Calculated properties

r2SCAN with HSE06 band edges run on Hf₃ZrO₈ in P1̄, vacancy on the hafnium sublattice, 2i site at (0.22, 0.21, 0.48) (remark: further charges may be stable) finished: transition level above valence band (+1/0) = 0.78 eV, transition level below conduction band (+1/0) = 4.73 eV, transition level above valence band (0/-3) = 1.83 eV, transition level below conduction band (0/-3) = 3.68 eV, transition level above valence band (-3/-4) = 1.95 eV, transition level below conduction band (-3/-4) = 3.56 eV
r2SCAN run on Bi₂PdO₅ in Pnma finished: energy above hull = 106 meV/atom, cohesive energy = 3.77 eV/atom, density = 8.42 g/cm³, formation energy with spin-orbit coupling = -0.806 eV/atom
HSE06 run on Mg₃VO₄ in P2/c, neutral lithium in an interstitial position, 32 atoms/cell finished: theoretical gap between filled and empty levels = 0.000 eV
r2SCAN run on Ca₃Ag₈ in Im3̄m, isolated Y impurity (remark: it replaces Ca) finished: heat of solution at saturation = 0.38 eV, change of volume = -3.0 Å³ per solute atom
HSE06 run on Cu₂HgGeTe₂Se₂ in C2, magnesium-on-copper substitution (remark: further charges may be stable) finished: transition level above valence band (+1/0) = 0.42 eV, transition level below conduction band (+1/0) = 0.00 eV
r2SCAN run on Sc₂Pd₂In in P4/mbm finished: volume = 19.0 Å³ per atom
r2SCAN+rVV10 run on Sr₂SiS₄ in Ama2 finished: nearest neighbours (Si–S) = 2.13 Å, nearest neighbours (Sr–S) = 2.83 Å
r2SCAN run on Cd2SnSiP4 in I-4, at 600 K finished: lattice thermal conductivity (a) = 5.4 W/(m K), lattice thermal conductivity (b) = 5.4 W/(m K), lattice thermal conductivity (c) = 4.8 W/(m K)
r2SCAN + SOC run on BaBeSiO4 in Cm, electrons finished: Seebeck coefficient at 600 K (doping 1e+18 per cm³) = -498 μV/K, Seebeck coefficient at 600 K (doping 1e+19 per cm³) = -302 μV/K, Seebeck coefficient at 600 K (doping 1e+20 per cm³) = -127 μV/K
r2SCAN run on Pb₃O(OH)₂I₂ in C2/m finished: nearest neighbours (O–H) = 0.97 Å, nearest neighbours (Pb–O) = 2.34 Å, nearest neighbours (Pb–I) = 3.23 Å
r2SCAN run on CaAl₂Si₂ in P6₃/mmc finished: bulk modulus = 65 GPa
r2SCAN run on Ba₂InGa₄Sn₃ in P4̄m2 finished: states at the Fermi level = 0.28 per eV per atom
r2SCAN+U run on glaucochroite (CaMnSiO₄) finished: mean electron mass = 0.49 electron masses
PBEsol run on AlB₂P₂As in I4̄m2 finished: energy of formation = -0.17 eV per atom
SevenNet-0 (machine-learned potential) run on dimolybdenum nitride in P6₃/mmc finished: volume = 12.3 Å³ per atom [experiment: Mo2N (I41/amd): volume 11.76 Å³/atom (diffraction)]
r2SCAN run on Ca3Mg2Cu2As4 in P-3m1 finished: energy above hull = 10 meV/atom, cohesive energy = 3.65 eV/atom, density = 4.23 g/cm³